{"compound": "theta-copper dialuminide", "space_group": "I4/mcm", "system": "dilute limit of Ag doping", "method": "r²SCAN", "remark": "it replaces Cu; with a chemical potential of -0.48 eV for the replaced atom", "enthalpy of solution from the pure element [eV]": 0.52}
{"compound": "CoRu", "space_group": "Pmma", "method": "r²SCAN", "total magnetic moment per atom [Bohr magnetons per atom]": 0.00}
{"compound": "CsErS2", "space_group": "R-3m", "method": "r²SCAN+rVV10", "electron eff. mass (ab plane) [m0]": 0.43, "electron effective mass along the c axis [m0]": 0.55}
{"compound": "carborundum (SiC)", "space_group": "Pnnm", "system": "at 6 GPa", "method": "r²SCAN", "remark": "without LO-TO splitting", "highest phonon wavenumber at q = 0 (without LO–TO splitting) [cm⁻¹]": 947, "observed": "SiC (3C (zinc blende), F-43m) at ambient pressure: highest zone-centre phonon = 797.5 cm⁻¹ (292 K, FTIR reflectance)"}
{"compound": "La3Mg7Al4", "space_group": "C2/m", "method": "r²SCAN", "elastic tensor component C11 [GPa]": 108, "elastic tensor component C12 [GPa]": 24.0, "elastic tensor component C13 [GPa]": 13.2, "elastic tensor component C22 [GPa]": 98.4, "elastic tensor component C23 [GPa]": 42.1, "elastic tensor component C33 [GPa]": 79.9}
{"compound": "MnPdAu", "space_group": "Cm", "method": "r²SCAN", "elastic tensor component C11 [GPa]": 192, "elastic tensor component C12 [GPa]": 141, "elastic tensor component C13 [GPa]": 101, "elastic tensor component C22 [GPa]": 177, "elastic tensor component C23 [GPa]": 121, "elastic tensor component C33 [GPa]": 189}
{"compound": "Rb4AgAuAs2", "space_group": "C2/m", "method": "HSE06", "computed smallest direct gap [eV]": 1.68, "computed band gap including spin-orbit coupling [eV]": 1.63, "computed minimum vertical band gap in the presence of SOC [eV]": 1.63}
{"compound": "Sn5(PO4)6", "space_group": "R-3", "method": "r²SCAN", "relative change in cell parameter a (%) for a relative volume change of 1%": 0.47, "percentage change in lattice constant c for a volume change of 1%": 0.06}
{"compound": "osmium digermanide (OsGe2)", "space_group": "C2/m", "system": "free holes", "method": "r²SCAN+SOC", "remark": "The undoped crystal's own electrons and holes change the coefficient by 10 μV/K or more up to 10²⁰ per cm³ at 300 K, up to 10²⁰ at 600 K and up to 10²¹ at 900 K, and the second set's often at heavier doping and lower temperature too. Those values hang on the overlap, and on giving electrons and holes the same relaxation time. HSE06 gives these bands a gap of 0.22 eV", "maximum power factor per unit relaxation time (PF/τ) at room temperature [×10¹⁰ W/(m K² s)]": 15, "maximum power factor per unit relaxation time (PF/τ) at 600 K [×10¹⁰ W/(m K² s)]": 33, "maximum power factor per unit relaxation time (PF/τ) at 900 K [×10¹⁰ W/(m K² s)]": 46}
{"compound": "PtSnSe3", "space_group": "C2/m", "system": "+3.6% shear strain between [100] and [010]", "method": "r²SCAN+rVV10", "average distance from each atom to its closest neighbor [Å]": 2.486, "shortest Se–neighbor distance in the first coordination shell [Å]": 2.459, "d_max from Se to its first coordination shell [Å]": 2.585}
{"compound": "TiSn2O4", "space_group": "P42/mbc", "system": "electrons", "method": "r²SCAN+SOC", "remark": "The undoped crystal's own electrons and holes change the coefficient by 10 μV/K or more up to 10¹⁸ per cm³ at 900 K, and the second set's often at heavier doping and lower temperature too. Those values hang on the gap, and on giving electrons and holes the same relaxation time. r2SCAN usually makes a gap too narrow", "maximum power factor per unit relaxation time (PF/τ) at room temperature [×10¹⁰ W/(m K² s)]": 9.3, "maximum power factor per unit relaxation time (PF/τ) at 600 K [×10¹⁰ W/(m K² s)]": 18, "maximum power factor per unit relaxation time (PF/τ) at 900 K [×10¹⁰ W/(m K² s)]": 23}
{"compound": "YPd2Ge2", "space_group": "P4/nmm", "method": "r²SCAN", "ν": 0.41, "density ρ [g/cc]": 8.11, "B [GPa]": 126}
{"compound": "CrRu3", "space_group": "P6_3/mmc", "system": "double counting: fixed, bands: pbesol, kelvin: 600", "method": "PBEsol+DMFT at 600 K with a fixed double counting, paramagnetic", "DMFT bandgap Eg in the PM phase [eV]": 0.0, "effective mass enhancement from dynamical mean-field theory": 1.26, "DMFT electronic specific heat coefficient per formula unit [mJ/(mol K²)]": 13.9, "max. long-lived local moment mz (DMFT, PM phase) [μB]": 0.50, "maximum DMFT instantaneous local moment √⟨m_z²⟩ [μB]": 2.16}
{"compound": "bismuthinite (bismuth trisulfide)", "system": "+1.2% shear strain between [010] and [100]", "method": "r²SCAN+D3(BJ)", "frequency of the lowest Γ-point optical mode (negative values denote imaginary frequencies) [cm⁻¹]": 18.77}
{"compound": "TiNbO4", "space_group": "I-4m2", "method": "LDA", "total magnetic moment per atom [Bohr magnetons per atom]": 0.09}
{"compound": "SnTcBr6", "space_group": "C2/m", "method": "r²SCAN+rVV10", "distance to the convex hull [meV/atom]": 34, "cohesive energy of the solid [eV/atom]": 3.01, "density ρ [g/cc]": 4.76, "SOC-corrected formation energy [eV/atom]": -0.626}
{"compound": "magnesium carbodiimide (MgCN2)", "space_group": "Pnma", "system": "at 3 GPa", "method": "PET-OMat-S (machine-learned potential)", "isotropic average of the lattice thermal conductivity tensor at room temperature [W/(m·K)]": 13.10, "average lattice thermal conductivity of the isotopically pure crystal at room temperature [W/(m·K)]": 13.48}
{"compound": "YPd3O6", "space_group": "Cmmm", "method": "r²SCAN", "bare plasma frequency ωpl [eV]": 1.75, "r.m.s. Fermi speed [×10⁵ m/s]": 3.17, "ρ0λ product [×10⁻¹⁶ Ω m²]": 58.6, "lowest plasma frequency ωp [eV]": 0.44, "maximum plasma frequency [eV]": 2.91, "resistivity × MFP along the best axis [×10⁻¹⁶ Ω m²]": 21.8}
{"compound": "Cd3BeSe4", "space_group": "P-43m", "system": "In on the Cd site (InCd), in the growth that favours it most", "method": "r²SCAN+rVV10 with HSE06 band edges", "defect formation energy at mid-gap [eV]": -0.24}
{"compound": "TaVMn2", "space_group": "Pmma", "method": "r²SCAN", "unscreened Drude plasma frequency ħω_p [eV]": 4.40, "lowest unscreened intraband plasma energy over electric-field directions [eV]": 3.87, "lowest plasmon energy [eV]": 21.46, "absorptance averaged over the solar spectrum in the opaque limit [%]": 43, "light transmittance τv of a 10 nm layer [%]": 17, "spectral extent of optical hyperbolicity [eV]": 0.00}
{"compound": "Li5NIBr", "space_group": "Imm2", "method": "r²SCAN shifted to the HSE06 gap", "refractive index na at 589 nm": 1.97, "real part of the refractive index for E ∥ b at 589 nm": 2.00, "RI at 589 nm (along c)": 1.97}
{"compound": "Sr3Ga2P4", "space_group": "Pnnm", "system": "free holes", "method": "HSE06+SOC", "S (300 K, doping 1e+18 cm⁻³) [μV/K]": 454, "S (300 K, doping 1e+19 cm⁻³) [μV/K]": 261, "S (300 K, doping 1e+20 cm⁻³) [μV/K]": 99}
{"compound": "BeCd5Te6", "space_group": "R3", "method": "TASK", "computed direct gap Eg,dir [eV]": 2.241}
{"compound": "ZnInAlTe4", "space_group": "I-4", "system": "random solid solution", "method": "HSE06", "computed E_gap [eV]": 2.09}
{"compound": "Sr2Pd2In", "space_group": "Fdd2", "method": "r²SCAN", "avg. Bader vol. (Sr) [Å^3]": 20.8, "avg. Bader vol. (Pd) [Å^3]": 29.2, "avg. Bader vol. (In) [Å^3]": 30.2}
{"compound": "pyroxene CaNiGe2O6", "method": "r²SCAN+U", "maximum phonon wavenumber [cm⁻¹]": 888, "highest Γ-point LO phonon wavenumber [cm⁻¹]": 868, "mean phonon frequency [cm⁻¹]": 384, "Debye temperature θD from the average phonon frequency [K]": 737, "largest frequency gap in the phonon band structure [cm⁻¹]": 161, "zero-point vibrational energy (ZPVE) [meV/atom]": 71.4}
{"compound": "ordered Ba0.5Sr0.5PtGa", "space_group": "P-3m1", "method": "r²SCAN", "reflectivity at 450 nm [%]": 50, "reflectivity at 550 nm [%]": 55, "reflectivity at 633 nm [%]": 49, "reflectivity at 650 nm [%]": 49}
{"compound": "YPd6Au6", "space_group": "Immm", "method": "r²SCAN", "smallest palladium–palladium separation d_min [Å]": 2.69, "minimum Pd–Au interatomic distance [Å]": 2.72, "minimum Y–Au interatomic distance [Å]": 3.00}
{"compound": "Cu3WO6", "space_group": "Ia-3", "method": "Meep, on r²SCAN+U with the gap of HSE06", "polarization extinction ratio (PER) of the wire grid at 193 nm [dB]": 18.5, "transmittance of the wire-grid polariser at a wavelength of 193 nm [%]": 27}
{"compound": "Ba3Zn5In2O11", "space_group": "F-43m", "system": "holes", "method": "r²SCAN+SOC", "remark": "The holes are so heavy that they may hop rather than move in bands, which the calculation assumes", "S (900 K, doping 1e+18 cm⁻³) [μV/K]": 833, "S (900 K, doping 1e+19 cm⁻³) [μV/K]": 635, "S (900 K, doping 1e+20 cm⁻³) [μV/K]": 436, "S (900 K, doping 1e+21 cm⁻³) [μV/K]": 237}
{"compound": "Ba2RhPdGa6", "space_group": "R-3m", "method": "r²SCAN", "Fermi-level density of states [per eV per atom]": 0.35}
{"compound": "LiMn3Ge2Te6(01-18) surface", "space_group": "R-3m", "method": "r²SCAN", "surface formation energy [J m-2]": 0.30}